Simulation summary

## NiAs-type MoN (space group P63/mmc)
LDA results
V/N: 9.6 A^3/atom
measured: MoN (P63mc): volume 10.01 Å³/atom (diffraction)

## CrMoO3 (space group R3c)
r²SCAN results
V/N: 10.6 A^3/atom

## I2V (space group Pnnm)
r²SCAN results
V/N: 31.8 A^3/atom

## LiMn2Cr3O8 (space group R3m)
r2SCAN+U results
V/N: 10.4 A^3/atom

## Li4(CN2)F2 (space group R-3m)
HSE06 results
V/N: 10.1 A^3/atom

## MnO6ReSr2 double perovskite
r²SCAN results
V/N: 12.6 A^3/atom

## Cs3Ni2O5 (space group Cm)
r2SCAN+rVV10 results
V/N: 23.2 A^3/atom

## CsAlMo2O8 (space group P-3m1)
r²SCAN results
V/N: 18.1 A^3/atom
measured: volume 17.87 Å³/atom (diffraction)

## CsF3H2Sn (space group C2/m)
r2SCAN+rVV10 results
V/N: 17.1 A^3/atom

## trigonal FOY
PBE results
V/N: 13.5 A^3/atom
measured: volume 13.10 Å³/atom (diffraction)

## ReW (space group Pm-3m)
PET-OMat-S (machine-learned potential) results
V/N: 15.6 A^3/atom

## Li3RuZn2 (space group P4/mmm)
r²SCAN results
V/N: 16.0 A^3/atom

## GeNi2Zn (space group Fm-3m)
r²SCAN results
V/N: 11.8 A^3/atom

## Ba2Pd (space group R-3m)
r²SCAN results
V/N: 46.4 A^3/atom

## Mg2Rh (space group I4/mmm)
r²SCAN results
V/N: 16.9 A^3/atom

## AgAl (space group P-3m1)
EAM (force field) results
remark: doubtful: it relaxed to a cell whose proportions differ from the given one's by over 8%
V/N: 17.0 A^3/atom
measured: AgAl (R-3m): volume 17.18 Å³/atom (diffraction)